First-principles data

crystal; symmetry; system; method; remark; result; lab value
Cd2SeTe; P3m1; -; PET-MAD-S 1.6+D3(BJ) (machine-learned potential); -; θD from the mean sound velocity 135.0 K; -
cupric selenite; P-1; P = 8 GPa; rVV10; not the ground state; calculated band gap 0.00 eV; CuSeO3 (phase not stated) at ambient pressure: band gap 3.9 eV
β-strontium disilicide; -; CB electrons; r2SCAN with spin–orbit coupling; The undoped crystal's own electrons and holes change the coefficient by 10 μV/K or more up to 10²¹ per cm³ at 300 K, up to 10²¹ at 600 K and up to 10²¹ at 900 K, and the second set's often at heavier doping and lower temperature too. Those values hang on the overlap, and on giving electrons and holes the same relaxation time. r2SCAN can close a real gap. HSE06 gives these bands no gap; "Seebeck coefficient S at T = 900 K and doping concentration 1e+18 cm⁻³ -3 μV K⁻¹; Seebeck coefficient S at T = 900 K and doping concentration 1e+19 cm⁻³ -3 μV K⁻¹; Seebeck coefficient S at T = 900 K and doping concentration 1e+20 cm⁻³ -3 μV K⁻¹; Seebeck coefficient S at T = 900 K and doping concentration 1e+21 cm⁻³ -4 μV K⁻¹"; -
RbAg2FeF8; P-1; -; r2SCAN+U; -; "electron effective mass along [1−10] 1.1 m₀; electron effective mass along [110] 24 m₀"; -
CuGa5Se8; P-42m; -; DFT (r2SCAN); -; "mean on-site interatomic force constant (IFC) for Cu 64 N/m; mean on-site interatomic force constant (IFC) for Ga 149 N/m; mean on-site interatomic force constant (IFC) for Se 132 N/m"; -
Sn3SSe5; P3m1; -; optB88-vdW; -; calculated minimum vertical band gap 0.686 eV; Sn3SSe5 (alloy, P-3m1): optical gap 1.41 eV (300 K, piezoreflectance)
Sr2MgRuO6; R-3; -; DFT (r2SCAN); -; "Curie temperature 184 K; T_ord (mean field) 265 K; asymptotic Curie temperature 265 K; spin-wave bandwidth 116 meV"; -
Sr3La3Sn4; Amm2; -; DFT (r2SCAN); -; calculated band gap in the presence of spin-orbit coupling 0.00 eV; -
SrAgScSe3; C2/m; -; hybrid DFT (HSE06); -; "calculated smallest direct band-gap energy Eg,dir 1.27 eV; calculated band gap in the presence of spin-orbit coupling 1.17 eV"; -
MgHg2ZnSeTe3; Cm; -; hybrid DFT (HSE06); -; calculated band gap 0.84 eV; -
Ra2AgF6; Cmce; -; DFT (r2SCAN); -; "average QTAIM atomic volume of Ag 14.9 Å^3; average QTAIM atomic volume of Ra 27.3 Å^3; average QTAIM atomic volume of F 14.4 Å^3"; -
Fe2Pt2Ni3 (001) surface; I4/mmm; 12.4 Å thick; DFT (PBEsol); -; surface energy 2.87 J m⁻²; -
AgCoF3; C2/m; -; r2SCAN+U; -; B0 70 GPa; -
BaCrTe3; Pbcm; -; r2SCAN+rVV10; -; "nearest-neighbour Cr–Te distance 2.75 Å; distance between nearest tellurium atoms 3.23 Å; nearest-neighbour Ba–Te distance 3.39 Å"; -
C21H16FN; P-1; -; r2SCAN+rVV10; -; ΔE(VB1–VB2) 0.04 eV; -
tetragonal TiAl(110)/cubic InP(110) interface; -; -; r2SCAN+rVV10; this method failed a lab check: work of separation; separation work 1.96 J m⁻²; -
MoTe3S8; R-3m; -; hybrid DFT (HSE06); doubtful: it includes the strain energy of another functional's geometry; E_f 0.00 eV per atom; -
MgInAlS4; I-4; -; DFT (r2SCAN); -; "ΔE_hull 15 meV atom⁻¹; cohesive energy (E_coh) 4.00 eV per atom; density ρ 2.90 g/cc"; -
LaPdPtGe2; I-4m2; -; HSE12; -; V/N 19.3 Å³ per atom; -
Zr2NiPdAg2In2; P-4m2; -; DFT (r2SCAN); -; B0 133 GPa; -
CoRhGe; P4/nmm; -; DFT (r2SCAN); -; "4p orbital population per Ge atom (occupied states) 2.9; band center ε_4p − EF of occupied Ge states -4.42 eV"; -
C15H12N2O3; P21; -; r2SCAN+rVV10; -; "average QTAIM atomic volume of C 9.7 Å^3; average QTAIM atomic volume of H 6.3 Å^3; average QTAIM atomic volume of O 15.3 Å^3; average QTAIM atomic volume of N 21.9 Å^3"; -
Tl2YScS4; P2/m; -; r2SCAN+rVV10; -; "6s orbital population per Tl atom (occupied states) 1.9; centre of gravity of the occupied Tl 6s states with respect to the top of the valence band -4.81 eV; 6p orbital population per Tl atom (occupied states) 0.9; 4d orbital population per Y atom (occupied states) 1.8; 3d orbital population per Sc atom (occupied states) 1.6; 3p orbital population per S atom (occupied states) 4.7"; -
Zr4Co2In5; P2/m; -; DFT (r2SCAN); -; "single-crystal elastic constant C44 71.6 GPa; single-crystal elastic constant C55 52.6 GPa; single-crystal elastic constant C66 72.6 GPa; single-crystal elastic constant C15 -11.4 GPa; single-crystal elastic constant C25 3.4 GPa; single-crystal elastic constant C35 8.1 GPa"; -
Bi2SbTe3; P-3m1; -; DFT (r2SCAN); -; V/N 35.3 Å³ per atom; -
LaY2AlN; P4/mmm; -; DFT (r2SCAN); -; "single-crystal elastic constant C11 165 GPa; single-crystal elastic constant C12 52.9 GPa; single-crystal elastic constant C13 35.7 GPa; single-crystal elastic constant C33 173 GPa; single-crystal elastic constant C44 48.8 GPa; single-crystal elastic constant C66 73.3 GPa"; -
Na3MnTi2S6; P-1; -; DFT (r2SCAN); -; largest local spin moment inside an integration sphere 4.27 Bohr magnetons; -
Cu2FeGeSe4; I-42m; -; hybrid DFT (HSE06); -; calculated band gap 1.26 eV; -
LiGaSiF6; P312; -; r2SCAN shifted to the HSE06 gap; -; "n(0) 1.50; ε_inf 2.25; index of refraction at 589 nm 1.52; Δn (long-wavelength limit) 0.003; birefringence (λ = 589 nm) 0.007; V-number 37"; -
Rb3NaU2Se6; C2/m; -; r2SCAN+rVV10; -; "nearest-neighbour U–Se distance 2.85 Å; nearest-neighbour Na–Se distance 3.04 Å; nearest-neighbour Rb–Se distance 3.32 Å"; -
WPd2Au; R-3m; -; DFT (r2SCAN); -; "main component Vzz of the EFG tensor at W 7.95 ×10²¹ V/m²; EFG asymmetry (W) 0.00; main component Vzz of the EFG tensor at Pd 5.60 ×10²¹ V/m²; EFG asymmetry (Pd) 0.00; unsigned quadrupole coupling constant (QCC) of Pd 89.3 MHz; highest Pd NQR frequency 26.8 MHz"; -
SnTe5; C2/m; -; hybrid DFT (HSE06); -; calculated band gap in the presence of spin-orbit coupling 0.00 eV; -